DFT results

Formula, Space group, Case, Method, Computed band-gap energy [eV], experiment
SrCO3, No. 11, -, r2SCAN meta-GGA, 5.2, -
uranium osmium boride (U4Os7B6), No. 229, -, r2SCAN meta-GGA, 0.0, -
N, No. 136, -, r2SCAN+rVV10, 7.5, "N2 (Pa-3): optical gap 8.5 eV (film, 6 K, VUV absorption)"
intermetallic Ru4RhAl5, No. 83, -, DFT-LDA, 0.0, -
strontium gold phosphide (Sr2AuP), No. 166, -, HSE06 hybrid DFT, 0.8, -
magnesium scandium aluminum telluride (MgScAlTe4), No. 82, +1% strain applied along the [110] axis, HSE06 hybrid DFT, 2.2, -
Na4SnGe2S6, No. 5, -, HSE06 hybrid DFT, 2.7, Na4SnGe2S6 (monoclinic): band gap 2.06 eV
WMo2Se2S4, No. 156, -, GW (G0W0 from r2SCAN), 1.2, -